r²SCAN predicts that yttrium oxytelluride (Y2O2Te) (space group Fddd) (at T = 300 K) has a lattice thermal conductivity of 4.9 W/mK, a lattice thermal conductivity κ_pure of isotopically pure material of 5.0 W/mK, a phonon thermal conductivity for a grain size of 100 nm of 3.7 W/mK, a thermal diffusivity α (lattice only) of 2.6 mm²/s, a constant-volume volumetric heat capacity ρc_v of 1.91 MJ/(m³ K) and a heat-capacity-weighted anharmonic linewidth (% of frequency) of 1.7.
r²SCAN predicts that the (210) surface of cubic SrZrO3 (space group Pm-3m) has a γ_surf of 1.3 J m-2.
r²SCAN predicts that CoRhS4 (space group P21/c) has a 3d orbital population per Co atom (occupied states) of 7.7, a DOS-weighted average of E − EF over occupied Co 3d states of -2.25 eV, a 4d orbital population per Rh atom (occupied states) of 7.9, a DOS-weighted average of E − EF over occupied Rh 4d states of -4.00 eV, a 3p orbital population per S atom (occupied states) of 4.2 and a DOS-weighted average of E − EF over occupied S 3p states of -5.68 eV.
r²SCAN+rVV10 with HSE06 band edges gives Cd-site Li in Cu2CdGeTe2Se2 (space group Fmm2) (in the growth limit that most favours this defect) a formation energy in the 0 charge state with the Fermi level at the valence band maximum of 0.51 eV and a formation energy in the -1 charge state with the Fermi level at the valence band maximum of 0.54 eV.
r²SCAN gives the (001) surface of TiW (space group Cmmm) a γ_surf of 2.6 J m-2.
DD-PBE0 gives HfGe2TiO8 (space group Cmmm) a computed VBM–CBM gap of 3.2 eV.
r²SCAN gives the (10-10) surface of BiRuSbO6 (space group P-31c) (terminated by Sb (out of RuSb) over a half-occupied layer of O, a half-occupied layer of O, Ru (out of RuSb) and Bi2O4) a γ_surf of 0.8 J m-2.
r²SCAN gives YNbCo2Sb2 (space group Pmn21) a closest Nb–Co contact distance of 2.34 Å, a closest Co–Sb contact distance of 2.51 Å and a closest Y–Co contact distance of 2.72 Å.
PBEsol predicts that Sn3Pb2Si3 (space group P3m1) (on the lattice of Sn3Ge2Si3) has a DOS near EF (about ±0.2 eV) of 0.141 states/eV per atom.
r²SCAN gives Co in Al at 850 K a grain-boundary segregation free energy ΔG_seg of -0.691 eV, a most negative segregation energy of -1.094 eV and a solute-induced volume change ΔV per solute atom of -10.993 Å³.
rVV10 gives TaWV2Se8 (space group Imm2) (in the ferromagnetic phase) a DOS near EF (about ±0.4 eV) of 0.473 states/eV per atom, a spin polarization near EF of -16.32 % and a maximum local spin moment of 0.959 μ_B.
r²SCAN gives RbPuS4 (space group P4/nbm) a me* in the ab plane of 2.9 mₑ.
r²SCAN gives NaLi2PS4 (space group I-42m) an electron effective mass mn* (density of states) of 0.63 mₑ, an effective conduction band density of states (300 K) of 1.3e+19 cm⁻³, an energy separation between the two lowest conduction bands of 1.54 eV, an effective hole mass of 2.4 mₑ, a mh* (DOS) of 2.9 mₑ and an effective density of states at the valence band edge at 300 K of 1.3e+20 cm⁻³.
r²SCAN+rVV10 gives C12H14N2 (space group P21) a closest H–N contact distance of 1.03 Å, a closest C–H contact distance of 1.08 Å, a closest C–N contact distance of 1.34 Å and a C–C nearest-neighbor distance of 1.39 Å.
r²SCAN gives Ni8AlGe2 (space group C2/m) a principal EFG component Vzz at the Al site of -1.14 ×10²¹ V/m², an EFG asymmetry parameter η at the Al site of 0.11, an abs(CQ) for Al of 4.02 MHz, a highest Al NQR frequency of 1.20 MHz, a principal EFG component Vzz at the Ge site of 6.57 ×10²¹ V/m² and an EFG asymmetry parameter η at the Ge site of 0.72.
a hybrid's calculation of manganese's light (HSE06 ΔSCF on r²SCAN+U's structure, scaled to measurement) gives Mg2SeS (space group P-4m2) a photon energy of Mn(II) emission of 2.205 eV.